PET-OMAD-S (machine-learned potential) run on AlB2-type LuB2 in P6/mmm finished: shear modulus (Hill average) = 135.2 GPa, Young's modulus (Hill average) = 323.6 GPa, elastic constant C11 = 406.8 GPa, elastic constant C12 = 51.65 GPa, elastic constant C13 = 122.9 GPa, elastic constant C33 = 224.5 GPa
PBEsol run on rhombohedral Ag2Sn in R-3m finished: phonon-limited resistivity at 300 K = 8.6 μΩ cm
an independent-particle absorption spectrum (r2SCAN, shifted to HSE06's gap) run on monoclinic Ba2IrH5 in Cc, gap: HSE06, wavelength: 589, thickness: 500 finished: calculated height of the onset of absorption above the band gap = 0.10 eV, spread of the onset of absorption between polarisations = 0.03 eV, absorption coefficient at 589 nm = 13.59 per μm, limiting solar efficiency of a film 500 nm thick = 29.2 %, refractive index at 589 nm = 2.08, birefringence at 589 nm = 0.245
r2SCAN+rVV10 run on CsCuO in Imma finished: calculated band gap = 0.71 eV
r2SCAN run on tetragonal Cs2PdH2 in I4/mmm finished: density = 4.60 g/cm³, energy above competing phases = -10 meV/atom, cohesive energy = 2.33 eV/atom
LDA run on Ge3Sn8C3 in Cm (remark: doubtful: it includes the strain energy of another functional's geometry) finished: energy of formation = 0.75 eV/atom
HSE06+D3 run on trigonal MgGeSb2I4 in P3m1 finished: net moment = 0.00 μB/atom
the RPA on formation and cohesion (on PBEsol's orbitals) run on orthorhombic Ni2Al in Pnma finished: formation energy by the RPA = -0.46 eV per atom
r2SCAN run on hexagonal Li2MgSi in P63/mmc finished: energy of formation = -0.26 eV/atom
PET-MAD-S 1.6 (machine-learned potential) run on cubic CdS in F-43m, (111)-plane biaxial strain: -2.25% finished: energy relative to the unstrained cell = 7.266 meV/atom, mean in-plane stress, positive in tension = -2.088 GPa
a fit to the RPA's screening (on r2SCAN's bands) run on tetragonal Rb2(N3)Br in I4/mmm finished: inverse range of the screening = 1.27 Å⁻¹
PBEsol run on D022 TaNi3 in I4/mmm finished: volume = 11.9 Å³/atom; vs lab value: volume 12.26 Å³/atom (diffraction)
HSE06 run on Tb4O3Cl6 in P-31m (remark: 4f levels left out) finished: calculated band gap = 5.76 eV
PBE+D3(BJ) run on CdHgCl4 in C2/m finished: static permittivity = 8.3
r2SCAN+U run on tetragonal SrCaVO4 in P4/nmm finished: largest atomic moment = 0.75 μB, magnetisation = 0.00 T, lead of parallel spins over the best other order = -71 meV per magnetic atom
r2SCAN run on monoclinic ScBe3AlC3 in P21/m finished: net moment = 0.00 μB/atom